Calculated properties

When ThP$_2$ (P2$_1$/m) is calculated with r2SCAN, the cell volume per atom is 22.3 Å^3/atom.
When Sr$_3$Tc$_2$O$_9$H$_4$ (C2) is calculated with r²SCAN+rVV10, the highest magnetic moment on any atom is 1.47 Bohr magnetons, the J$_s$ is 0.00 T and the ferromagnetic stabilization energy relative to the lowest competing magnetic order is -401 meV per magnetic atom.
We ran PBE on AlSr$_2$Li$_3$ (P6$_3$/mmc) (wavelength: 300, thickness: 10) and found that its lowest principal plasma energy is 2.52 eV, its R at 300 nm is 40 %, its quasi-static Q$_{LSPR}$ (−ε$_1$/ε$_2$) at 300 nm is 0.70, its CIE L* is 85, its CIELAB red–green component is -1 and its CIELAB yellow-blue coordinate b* is 2.
When BeMg$_4$Si$_{10}$O$_{25}$ (Cc) is calculated with r2SCAN, the density ρ is 2.42 g/cm^3, the ΔE vs. competing phases is 40 meV atom⁻¹ and the cohesive energy (E$_{coh}$) is 6.21 eV atom⁻¹.
We ran PBEsol on B1 YS (under uniaxial strain of +2% in the [110] direction) and found that its density ρ is 4.912 g/cm^3, its average nearest-neighbor distance ⟨d$_{NN}$⟩ is 2.728 angstrom, its smallest first-neighbour distance of sulfur is 2.728 angstrom, its maximum distance from S to its first-shell neighbors is 2.738 angstrom and its average transverse strain is -0.739 %. In experiments on unstrained YS (Fm-3m), the density is 4.95 g/cm³.
We ran HSE06 on ordered Rb$_{0.5}$Na$_{0.5}$Au (I4/mcm) and found that its theoretical minimum direct energy gap is 1.04 eV.
We ran DD-r²SCANH with spin-orbit coupling on La$_2$SeF$_4$ (R$\bar{3}$m) and found that its excess of the smallest direct bandgap over the fundamental bandgap at the DD-r2SCANH level is 0.00 eV.
We ran r²SCAN+rVV10 on Mn$_2$F$_5$ (C2/c) and found that its highest magnetic moment on any atom is 3.95 Bohr magnetons, its J$_s$ is 0.00 T and its ferromagnetic stabilization energy relative to the lowest competing magnetic order is -8 meV per magnetic atom.
When (C$_2$H$_6$SBr)$_2$(TeBr$_6$) (P$\bar{1}$) is calculated with r²SCAN+D4, the ΔH$_f$ is -0.23 eV atom⁻¹.
We ran r2SCAN on rock-salt MgS (Fm$\bar{3}$m) and found that its hole effective mass (harmonic mean over directions) is 0.520 mₑ.
When zinc-blende ZnS (F-43m) (-1% biaxial strain in the (001) plane) is calculated with PBEsol, the transverse elastic wave velocity in the polycrystal is 2.843 km s⁻¹ and the Debye temperature derived from elastic moduli is 355.1 K. When unstrained ZnS (F-43m) is measured, the Debye temperature is 346 K (from elastic constants, from measured elastic constants). When unstrained ZnS (sphalerite, F-43m) is measured, the transverse speed of sound is 2.56 km/s (mean value for mineral).
We ran PBEsol on a Si$_\text{Al}$ center in AlK$_2$F$_5$ (P4/mmm) (on 1 of 4 sublattice sites) (remark: doubtful) and found that its total magnetic moment per cell is 0.103 Bohr magnetons and its max. atomic spin moment m$_s$ is 0.002 Bohr magnetons.
We ran r²SCAN with spin-orbit coupling on IrTl$_2$NaF$_6$ (Fm$\bar{3}$m) and found that its r2SCAN VBM valley splitting is 0.000 meV.
We ran PBE on hcp Mg (remark: doubtful) and found that its near-Fermi-level density of states (DOS, window half-width ≈ 0.4 eV) is 0.376 states/eV per atom.
We ran r²SCAN+rVV10 on LuO$_2$H (Pmn2$_1$) and found that its density ρ is 8.04 g/cm^3, its ΔE vs. competing phases is 34 meV atom⁻¹ and its cohesive energy (E$_{coh}$) is 6.01 eV atom⁻¹.
We ran LDA on Cr3Si-type Nb$_3$Sb (pressurized to 3 GPa) (remark: doubtful) and found that its near-Fermi-level density of states (DOS, window half-width ≈ 0.2 eV) is 0.463 states/eV per atom.
We ran strained cells' stresses (r²SCAN) on RbCuPdSe5 (P21/m) and found that its longitudinal elastic modulus (AMSET input) is 45 GPa.
We ran G₀W₀@HSE06 on Fe$_3$LiO$_4$ (P1) (start: HSE06) and found that its G0W0 quasiparticle band gap with an HSE06 starting point is 1.13 eV, its smallest same-spin direct gap from G0W0 on top of HSE06 is 1.16 eV, its CBM spin splitting ΔE$_{CBM}$ (G₀W₀/HSE06) is 1.68 eV and its VBM spin splitting (G0W0, HSE06 starting point) is 0.18 eV.
When zinc-blende BP (F-43m) (-3% uniaxial strain along [111]) is calculated with MACE-MPA-0 (machine-learned potential), the energy relative to the unstrained structure is 11.28 meV atom⁻¹ and the uniaxial stress (tension positive) is -10.33 GPa.
When IrNa$_2$Si$_3$ (P6$_3$/mmc) is calculated with r2SCAN, the cell volume per atom is 15.8 Å^3/atom.
When PbZn$_4$Li$_5$ (I4$_1$/a) is calculated with r2SCAN, the density ρ is 5.36 g/cm^3, the ΔE vs. competing phases is 11 meV atom⁻¹, the cohesive energy (E$_{coh}$) is 1.91 eV atom⁻¹ and the total DOS at the Fermi energy is 0.24 per eV per atom.
When GaAs–GaSb alloy (50% GaSb) doped with Zn to 10^18.17 cm⁻³, grown at 430 °C, anion share 0.6 and a hydrogen partial pressure of 10^−1 bar, with a post-growth anneal at 400 °C is calculated with HSE (33% exact exchange) defect energies in mass action (remark: in holes, at the solubility limit), the log10 doping limit (cm⁻³) is 19.84.
We ran PBE on NbSeCl (R3m) and found that its cell volume per atom is 24.1 Å^3/atom.
When TaTiTe$_4$ (P2/m) is calculated with r²SCAN+rVV10, the density ρ is 7.46 g/cm^3, the ΔE vs. competing phases is 16 meV atom⁻¹, the cohesive energy (E$_{coh}$) is 4.49 eV atom⁻¹ and the total DOS at the Fermi energy is 0.54 per eV per atom.